Computed values

optB88-vdW gives Cr1 Sn2 [P6_222, hexagonal] (+1.5% biaxial strain parallel to (0001)) a magnetic moment of 0.83 μB/atom.

r2SCAN gives V3AlC2 [P63/mmc] a magnetic moment of 0.00 μB/atom.

r2SCAN predicts that Cu1 Gd1 O3 [Pnma, orthorhombic] has a magnetic moment of 0.00 μB/atom.

HSE06 gives LiBe4P3 [Cmcm] a magnetic moment of 0.00 μB/atom.

r2SCAN gives Rb2CaNp3O12 [C2/m] a magnetic moment of 0.06 μB/atom.

r2SCAN predicts that Cu24 Mn1 S32 Sn3 W4 [I-42m, tetragonal] has a magnetic moment of 0.05 μB/atom.

MGGAC gives Se4 Sr2 V1 [I4/mmm, tetragonal] a magnetic moment of 0.15 μB/atom.

r2SCAN gives Hf1 Mg2 Sc2 [I4/mmm, tetragonal] a magnetic moment of 0.00 μB/atom.

r2SCAN+U+rVV10 gives K3TlMn2Br9 [P-3m1] a magnetic moment of 0.00 μB/atom.

r2SCAN+rVV10 gives K2 Pa2 Te6 U1 [C2/m, monoclinic] a magnetic moment of 0.55 μB/atom.

r2SCAN+U+rVV10 predicts that Ca1 I6 K2 Mn1 [R-3, rhombohedral] has a magnetic moment of 0.00 μB/atom.

PBEsol gives NiZnAl [P42/mmc] (on the lattice of NiZnGa) a magnetic moment of 0.00 μB/atom.

r2SCAN predicts that Gd2Pd2Pb [P4/mbm] has a magnetic moment of 0.00 μB/atom.

r2SCAN gives ZrTiAg4 [P4/mmm] a magnetic moment of 0.04 μB/atom.

HSE06 predicts that Mn2 Sm1 Sn2 [I4/mmm, tetragonal] (remark: not the ground state) has a magnetic moment of 2.83 μB/atom.

r2SCAN gives Ba1 Ga4 O7 [Pm, monoclinic] a magnetic moment of 0.00 μB/atom.

r2SCAN gives Cu4 Sc3 Zr1 [P4/mmm, tetragonal] a magnetic moment of 0.09 μB/atom.

r2SCAN+U+rVV10 gives Cl1 I5 Mn2 [Pm, monoclinic] a magnetic moment of 0.00 μB/atom.

HSE06 predicts that Fe8Au [Immm] (spins ferromagnetic) has a magnetic moment of 2.59 μB/atom.

r2SCAN gives Al3 Mn1 Ru2 [P-3m1, trigonal] a magnetic moment of 0.00 μB/atom.

r2SCAN predicts that Ag1 Na1 Pu1 S3 [P2_1/m, monoclinic] has a magnetic moment of 0.67 μB/atom.

r2SCAN gives Al4 Fe5 [I4/mmm, tetragonal] a magnetic moment of 1.38 μB/atom.

HSE06 gives CsCl-type HfRh a magnetic moment of 0.17 μB/atom.

In the lab, La2NiMnO6 (P21/c) shows a net moment of 0.495 μB/atom (roughly, at 5 K, from the saturation magnetisation, on a polycrystal). r2SCAN predicts that double perovskite La2NiMnO6 [P2_1/c, monoclinic] has a magnetic moment of 0.50 μB/atom.